DFT results

[r2SCAN+rVV10] rhombohedral Ca₃Sb₂Te₂S₄ (R3̄m): V/N = 26.2 Å³/atom
[r²SCAN] NbVP (Pnma): V/N = 13.9 Å³/atom
[r²SCAN] tetragonal ZrRb₂SCl₄ (P4/mmm): V/N = 32.3 Å³/atom
[HSE] rhombohedral Th₂O₂NF (R3m): V/N = 14.9 Å³/atom
[GGA-PBE] MoSi2-type Zr2Pd (I4/mmm): V/N = 20.2 Å³/atom [measured: volume = 19.87 Å³/atom (diffraction)]
[r²SCAN] Hf3Ta2O11 (P-1): V/N = 11.6 Å³/atom
[r2SCAN+rVV10] Sn2P2S6 (R-3): V/N = 24.1 Å³/atom [measured: Sn2P2S6 (P21/c): volume = 22.66 Å³/atom (diffraction)]
[GGA-PBEsol] AlB2-type TaB₂ (P6/mmm), P = 3 GPa: V/N = 9.0 Å³/atom [measured: TaB2 (P6/mmm) at ambient pressure: volume = 8.81 Å³/atom (diffraction)]
[r2SCAN+rVV10] triclinic MoV₂O₈ (P1): V/N = 12.9 Å³/atom [measured: MoV2O8 (Cmm2): volume = 13.18 Å³/atom (diffraction)]
[r²SCAN] hexagonal Pt₃Hf (P6₃/mmc): V/N = 16.1 Å³/atom
[HSEsol] ZnGaBS4 (I-4): V/N = 18.3 Å³/atom
[r2SCAN+rVV10] Lu4Ni4Pb3 (Immm): V/N = 20.2 Å³/atom
[PBE+D3(BJ)] tetragonal ordered AlP₀.₅Sb₀.₅ (P4̄m2): V/N = 24.3 Å³/atom
[r²SCAN] HfFeSi2 (Immm): V/N = 14.0 Å³/atom
[GGA-PBEsol] hexagonal CdCu₂Li (P6₃/mmc): V/N = 14.6 Å³/atom
[GGA-PBEsol] NbO2 (Fm-3m): V/N = 10.3 Å³/atom [measured: NbO2 (I41/a): volume = 11.69 Å³/atom (diffraction)]
[HSE] orthorhombic RbH₂PO₂ (Imm2): V/N = 16.9 Å³/atom [measured: RbH2PO2 (Pnma): volume = 16.05 Å³/atom (298 K, diffraction)]
[r²SCAN] cubic Cs₂HfWC₆N₆ (Fm3̄m): V/N = 19.7 Å³/atom
[r²SCAN] AlB2-type MgB2 (P6/mmm), +1.6% uniaxial strain along [0001]: V/N = 9.7 Å³/atom [measured: unstrained MgB2 (P6/mmm): volume = 9.68 Å³/atom (diffraction)]
[MACE-MPA-0 (machine-learned potential)] Cr3Si-type Nb₃Sb, P = 6 GPa: V/N = 18.3 Å³/atom [measured: Nb3Sb (Pm-3n) at ambient pressure: volume = 18.24 Å³/atom (diffraction)]
[GGA-PBEsol] Hg4TeSe3 (P-43m): V/N = 30.4 Å³/atom
[PBE+D3(BJ)] monoclinic BiSbTe₃ (P2₁/m): V/N = 32.5 Å³/atom
[PET-OMat-S (machine-learned potential)] AuCu3-type YIn3 (Pm-3m), -1.5% biaxial strain in the (001) plane: V/N = 25.0 Å³/atom [measured: unstrained YIn3 (Pm-3m): volume = 24.33 Å³/atom (diffraction)]
[r²SCAN] hexagonal Ag₃Pt₂Sr (P6/mmm): V/N = 20.2 Å³/atom